Simulation summary

At the r²SCAN level, a Si-on-As substitution (Si(As)) (site 1 of 3) in Al6GaAs7 in R3 (1/28 substitution) shows a lattice parameter along the a axis of 10.62 angstrom, a lattice parameter c of 9.845 angstrom, an average bond length at the dopant site (4 nearest neighbors) of 2.416 angstrom and a volumetric strain based on volume per atom of 0.099 %. According to B3LYP, B1 lithium chloride has a lattice parameter along the a axis of 5.177 angstrom. In the lab, it shows a = 5.14 Å (rock-salt, 323 K, salt in PDMS foam, dry N2, partly dehydrated, in situ XRD). At the GGA-PBE level, chalcopyrite lithium gallium telluride shows a lattice parameter along the a axis of 6.405 angstrom and a lattice parameter c of 11.990 angstrom. In the lab, it shows a = 6.338, c = 11.701 Å (chalcopyrite, 300 K, powder XRD). At the r²SCAN level, Pb6S5Te in C2/m shows a lattice parameter along the a axis of 7.424 angstrom, a b-axis length of 12.93 angstrom, a lattice parameter c of 7.440 angstrom, a mass density of 7.566 g/cm3, an average nearest-neighbour interatomic distance of 2.963 angstrom and a β (conventional cell) of 109.7 deg. According to r²SCAN, Al3Cu7Ru2 in I-4m2 (+3% biaxial strain parallel to (001)) has a lattice parameter along the a axis of 3.796 angstrom, a lattice parameter c of 20.91 angstrom, a mass density of 8.024 g/cm3, an average nearest-neighbour interatomic distance of 2.539 angstrom, a minimum distance from Cu to its nearest neighbors of 2.502 angstrom and a maximum first-shell Cu–neighbour separation r_max of 2.686 angstrom. According to HSE06+D3, C2H6Zn in P21/c (at 3 GPa) has a lattice parameter along the a axis of 3.652 angstrom, a b-axis length of 6.529 angstrom, a lattice parameter c of 6.932 angstrom, a mass density of 2.186 g/cm3, an average nearest-neighbour interatomic distance of 1.183 angstrom and a minimum distance from C to its nearest neighbors of 1.089 angstrom. Measurements on C2H6Zn (P21/c) find a = 7.457 Å (single crystal, 150 K, single-crystal X-ray diffraction, on the paper's own axes). At the GGA-PBEsol level, Pt2RhRu5 in P3m1 shows a lattice parameter along the a axis of 2.707 angstrom, a lattice parameter c of 17.40 angstrom, a mass density of 15.02 g/cm3 and an average nearest-neighbour interatomic distance of 2.623 angstrom. According to r²SCAN, A15 V3Sn in Pm-3n (-1.2% uniaxial strain along [111]) has a lattice parameter along the a axis of 4.934 angstrom, a mass density of 7.510 g/cm3, an average nearest-neighbour interatomic distance of 2.540 angstrom, a minimum distance from V to its nearest neighbors of 2.467 angstrom, a maximum first-shell V–neighbour separation r_max of 3.078 angstrom and a mean ε_trans of 0.554 %. In experiments on unstrained V3Sn (beta-W type, Pm-3n), a = 4.96 Å (polycrystal, X-ray diffraction). At the GGA-PBEsol level, ZnCd3Se3Te in Pmm2 shows a lattice parameter along the a axis of 4.281 angstrom, a b-axis length of 4.310 angstrom, a lattice parameter c of 12.20 angstrom, a mass density of 5.662 g/cm3 and an average nearest-neighbour interatomic distance of 2.600 angstrom. According to r²SCAN, Al6AsP5 in Cm (+2% uniaxial strain along [001]) has a lattice parameter along the a axis of 6.754 angstrom, a b-axis length of 11.61 angstrom, a lattice parameter c of 6.876 angstrom, a mass density of 2.573 g/cm3, an average nearest-neighbour interatomic distance of 2.379 angstrom and a minimum distance from As to its nearest neighbors of 2.436 angstrom. At the r²SCAN level, Hf3Sc2YN6 in C2/m shows a lattice parameter along the a axis of 5.587 angstrom, a b-axis length of 9.677 angstrom, a lattice parameter c of 5.618 angstrom, a mass density of 9.250 g/cm3, an average nearest-neighbour interatomic distance of 2.233 angstrom and a β (conventional cell) of 109.3 deg. At the r²SCAN level, VCrB2 in Amm2 shows a lattice parameter along the a axis of 2.926 angstrom, a b-axis length of 2.971 angstrom and a lattice parameter c of 7.892 angstrom. At the r²SCAN level, PbZrLa in P4/nmm shows a lattice parameter along the a axis of 4.528 angstrom, a lattice parameter c of 8.785 angstrom, a mass density of 8.064 g/cm3, an average nearest-neighbour interatomic distance of 3.203 angstrom and an average bond length from Pb to its 9 closest atoms of 3.268 angstrom. According to r²SCAN, an In-on-Ge substitution (In(Ge)) in Ti4C3Ge MAX phase (25% In-doped) has a lattice parameter along the a axis of 3.094 angstrom, a lattice parameter c of 23.05 angstrom, an average bond length at the dopant site (12 nearest neighbors) of 3.058 angstrom and a volumetric strain based on volume per atom of 1.761 %. According to vdW-DF2, gadolinium manganite (GdMnO3) in Pnma has a lattice parameter along the a axis of 6.133 angstrom, a b-axis length of 7.518 angstrom and a lattice parameter c of 5.442 angstrom. When GdMnO3 (Pnma) is measured, a = 5.318, b = 5.866, c = 7.431 Å (orthorhombic distorted perovskite (Pbnm), single crystal, Pbnm setting, on the paper's own axes). At the HSE level, ScYO4 in Cm (pressurized to 6 GPa) shows a lattice parameter along the a axis of 6.621 angstrom, a b-axis length of 3.504 angstrom, a lattice parameter c of 5.870 angstrom, a mass density of 4.853 g/cm3, an average nearest-neighbour interatomic distance of 1.892 angstrom and a minimum distance from Y to its nearest neighbors of 2.179 angstrom. At the r²SCAN level, RuWNbTa in P4mm shows a lattice parameter along the a axis of 3.192 angstrom, a lattice parameter c of 6.397 angstrom, a mass density of 14.23 g/cm3 and an average nearest-neighbour interatomic distance of 2.758 angstrom. At the r²SCAN level, Ti3Hf3Ge2Si in P31m shows a lattice parameter along the a axis of 6.999 angstrom and a lattice parameter c of 3.709 angstrom. At the r²SCAN level, Sb substituting for Nb (site 3 of 3) in HfNb3CN2 in C2 (1 in 15) shows a lattice parameter along the a axis of 6.325 angstrom, a b-axis length of 8.881 angstrom, a lattice parameter c of 4.497 angstrom, an average bond length at the dopant site (4 nearest neighbors) of 2.385 angstrom and a volumetric strain based on volume per atom of 1.582 %. According to r²SCAN, PdTe5 in C2/m (-1% biaxial strain parallel to (001)) has a lattice parameter along the a axis of 7.892 angstrom, a b-axis length of 4.063 angstrom, a lattice parameter c of 11.07 angstrom, a mass density of 6.978 g/cm3, an average nearest-neighbour interatomic distance of 2.814 angstrom and a minimum distance from Te to its nearest neighbors of 2.683 angstrom. According to r²SCAN, Si5C2Ge2Sn in R3m has a lattice parameter along the a axis of 3.631 angstrom, a lattice parameter c of 46.09 angstrom, a mass density of 4.055 g/cm3 and an average nearest-neighbour interatomic distance of 2.126 angstrom. At the r²SCAN level, Sc2MgN in P63/mmc (-1.5% biaxial strain parallel to (0001)) shows a lattice parameter along the a axis of 3.189 angstrom, a lattice parameter c of 15.84 angstrom, a mass density of 3.052 g/cm3, an average nearest-neighbour interatomic distance of 2.457 angstrom, a minimum distance from Mg to its nearest neighbors of 3.189 angstrom and a maximum first-shell Mg–neighbour separation r_max of 3.295 angstrom. At the HSE level, CdK2SiTe4 in I-42m (+2% biaxial strain parallel to (110)) shows a lattice parameter along the a axis of 8.705 angstrom, a lattice parameter c of 7.387 angstrom, a mass density of 4.328 g/cm3, an average nearest-neighbour interatomic distance of 2.853 angstrom, a minimum distance from Cd to its nearest neighbors of 2.891 angstrom and a maximum first-shell Cd–neighbour separation r_max of 2.898 angstrom. At the r²SCAN level, SnPb5Te6 in P2/m shows a lattice parameter along the a axis of 7.978 angstrom, a b-axis length of 4.599 angstrom and a lattice parameter c of 11.28 angstrom. At the r²SCAN level, Ga2Co4MnV in R-3m shows a lattice parameter along the a axis of 4.034 angstrom and a lattice parameter c of 19.74 angstrom. According to r²SCAN, a Sr-on-Ba substitution (Sr(Ba)) in SnAu3Ba2Sb4 in C222 (1/6 substitution) (remark: doubtful: the cells may differ in a second way, such as a distortion that only some of them made, so their differences needn't come from the stated change) has a lattice parameter along the a axis of 7.226 angstrom, a b-axis length of 7.345 angstrom, a lattice parameter c of 10.72 angstrom, an average bond length at the dopant site (18 nearest neighbors) of 3.769 angstrom and a volumetric strain based on volume per atom of 0.261 %. At the r²SCAN level, a P-on-S substitution (P(S)) in AlInCu2SSe3 in P1 (1/4 substitution) shows a lattice parameter along the a axis of 5.612 angstrom, a b-axis length of 5.617 angstrom, a lattice parameter c of 6.886 angstrom, an average bond length at the dopant site (4 nearest neighbors) of 2.310 angstrom and a volumetric strain based on volume per atom of 0.199 %. According to r²SCAN, SnGa3Zn4Sr2 in P-4m2 (+2.4% biaxial strain parallel to (110)) has a lattice parameter along the a axis of 4.410 angstrom, a lattice parameter c of 11.21 angstrom, a mass density of 5.830 g/cm3, an average nearest-neighbour interatomic distance of 2.758 angstrom, a minimum distance from Sr to its nearest neighbors of 3.308 angstrom and a maximum first-shell Sr–neighbour separation r_max of 3.659 angstrom. According to r2SCAN+D3(BJ), SnGaSe3 in P-31m (-0.75% biaxial strain parallel to (0001)) has a lattice parameter along the a axis of 6.552 angstrom, a lattice parameter c of 6.877 angstrom, a mass density of 5.525 g/cm3, an average nearest-neighbour interatomic distance of 2.561 angstrom, a minimum distance from Se to its nearest neighbors of 2.541 angstrom and a maximum first-shell Se–neighbour separation r_max of 2.640 angstrom. At the r²SCAN level, a Nb-on-Y substitution (Nb(Y)) in tetragonal yttrium dicarbide in I4/mmm (1/8 substitution) shows a lattice parameter along the a axis of 3.621 angstrom, a lattice parameter c of 6.129 angstrom, an average bond length at the dopant site (10 nearest neighbors) of 2.489 angstrom and a volumetric strain based on volume per atom of -3.829 %. At the r²SCAN level, Ir3CrLa2P4 in P-4m2 shows a lattice parameter along the a axis of 4.215 angstrom, a lattice parameter c of 9.708 angstrom, a mass density of 9.918 g/cm3 and an average nearest-neighbour interatomic distance of 2.564 angstrom. According to HSE, GaHgTlF6 in P312 has a lattice parameter along the a axis of 5.748 angstrom and a lattice parameter c of 5.848 angstrom.